PtAg (#187) by SevenNet-0 (machine-learned potential) -> average volume per atom 16.5 Å³/atom
TiP3N6 (P21/c) by r²SCAN+rVV10 -> average volume per atom 10.5 Å³/atom
SrRhNiBiSb (Pma2), 2 + 2 superlattice by r2SCAN -> average volume per atom 22.3 Å³/atom
Nb6TeS (F4132), 2 + 2 superlattice by PBEsol -> average volume per atom 16.8 Å³/atom
BaSr2Zn (#139) by PET-MAD-S 1.6 (machine-learned potential) -> average volume per atom 43.8 Å³/atom
Au7Pt (#139) by HISS -> average volume per atom 17.2 Å³/atom
Ba2CaCrN4 (#59) by r2SCAN -> average volume per atom 17.9 Å³/atom
Cu2SiSe1.875S1.125 (#9), random mixed crystal by r2SCAN -> average volume per atom 19.4 Å³/atom
Cu3PdBr8 (#12) by r²SCAN+U+rVV10 -> average volume per atom 25.7 Å³/atom
Ta2W3Ni (#5), P = 8 GPa by EAM (force field) (remark: doubtful: it relaxed to a cell whose proportions differ from the given one's by over 8%) -> average volume per atom 15.3 Å³/atom
C6H12BO4N2Br (#1) by r²SCAN+rVV10 -> average volume per atom 10.2 Å³/atom [experiment: volume = 10.85 Å³/atom (293 K, diffraction)]
W2Se7 (#143) by HSE06+D3 -> average volume per atom 21.6 Å³/atom